DFT results

## C₁₁H₈BrN₃O (P1̄, No. 2), at 4 GPa
r2SCAN+D3(BJ) results
average volume per atom: 8.8 A^3/atom
experimental value: C11H8BrN3O (P-1) at ambient pressure: volume = 10.80 Å³/atom (173 K, diffraction)